How well do first-principles methods describe CsCl-type TiRu?

### Lattice constant a
| source | value | notes |
|---|---|---|
| HSE06 | 3.055 Å | calculated |
| r2SCAN | 3.07 Å | calculated |
| vdW-DF2 | 3.142 Å | calculated |
| PBE0 | 3.056 Å | calculated |
| r²SCAN-L | 3.076 Å | calculated |
| OFR2 | 3.054 Å | calculated |
| PBEsol | 3.045 Å | calculated |
| revPBE | 3.096 Å | calculated |
| revTPSS | 3.054 Å | calculated |
| LDA | 3.021 Å | calculated |
| MS2 | 3.061 Å | calculated |
| PBE | 3.081 Å | calculated |
| optB88-vdW | 3.075 Å | calculated |
| rev-vdW-DF2 | 3.063 Å | calculated |
| expt. | 3.067 Å | B2 |
| expt. | 3.06 Å | - |

### Superconducting temperature
| source | value | notes |
|---|---|---|
| isotropic Eliashberg theory in r²SCAN | 0 K | calculated |
| r2SCAN | 0 K | calculated |
| anisotropic Eliashberg theory in r²SCAN | 0 K | calculated |
| expt. | 1.07 K | B2 |

### Volume
| source | value | notes |
|---|---|---|
| r2SCAN | 14.46 Å³/atom | calculated |
| BLYP | 15.16 Å³/atom | calculated |
| PET-OMATPES (a learned potential that was trained on r²SCAN), at its own relaxed structure and not DFT's | 14.45 Å³/atom | calculated |
| PET-OMAD-S (machine-learned potential) | 14.1 Å³/atom | calculated |
| rev-vdW-DF2 | 14.36 Å³/atom | calculated |
| B3LYP | 14.7 Å³/atom | calculated |
| MS2 | 14.37 Å³/atom | calculated |
| revPBE | 14.89 Å³/atom | calculated |
| PBE | 14.62 Å³/atom | calculated |
| PBE0 | 14.28 Å³/atom | calculated |
| HSE06 | 14.25 Å³/atom | calculated |
| r²SCAN+SOC | 14.42 Å³/atom | calculated |
| PBEsol | 14.12 Å³/atom | calculated |
| RPBE | 14.9 Å³/atom | calculated |
| expt. | 14.47 Å³/atom | diffraction |
| expt. | 14.42 Å³/atom | diffraction |

### Formation energy
| source | value | notes |
|---|---|---|
| AM05 | -0.726 eV/atom | calculated |
| vdW-DF3-opt2 | -0.759 eV/atom | calculated |
| HSE06 | -1.013 eV/atom | calculated |
| r2SCAN | -0.846 eV/atom | calculated |
| PBE+SOC | -0.738 eV/atom | calculated |
| PET-MAD (a learned potential that was trained on r²SCAN), at its own relaxed structure and not DFT's | -0.85 eV/atom | calculated |
| LDA | -0.762 eV/atom | calculated |
| the RPA on formation and cohesion (on PBE's orbitals) | -0.78 eV/atom | calculated |
| revPBE | -0.744 eV/atom | calculated |
| optB88-vdW | -0.786 eV/atom | calculated |
| PBEsol | -0.751 eV/atom | calculated |
| PET-MAD-S 1.6 (machine-learned potential) | -0.85 eV/atom | calculated |
| SevenNet-0 (machine-learned potential) | -0.789 eV/atom | calculated |
| r²SCAN-L | -0.781 eV/atom | calculated |
| expt. | -154 kJ/mol, or -0.7981 eV/atom | formation enthalpy, calorimetry |

### Band gap
| source | value | notes |
|---|---|---|
| rev-vdW-DF2 | 0.00 eV | calculated |
| PBEsol+DMFT | 0.00 eV | calculated |
| HSE06 | 0.00 eV | calculated |
| GW (G0W0 from PBEsol) | 0.00 eV | calculated |
| PBE | 0.00 eV | calculated |
| PBEsol | 0.00 eV | calculated |
| TPSS | 0.00 eV | calculated |
| PW91 | 0.00 eV | calculated |
| AM05+SOC | 0.00 eV | calculated |
| revPBE | 0.00 eV | calculated |
| vdW-DF3-opt2 | 0.00 eV | calculated |
| LDA | 0.00 eV | calculated |
| r2SCAN | 0.00 eV | calculated |
| r²SCAN+SOC | 0.00 eV | calculated |
| expt. | 0 eV | B2, a metal, no gap |

### Melting point
| source | value | notes |
|---|---|---|
| PBEsol | 2488 K | calculated |
| r2SCAN | 2482 K | calculated |
| expt. | 2130 °C, or 2403 K | CsCl, congruent |
| expt. | 2120 °C, or 2393 K | CsCl type |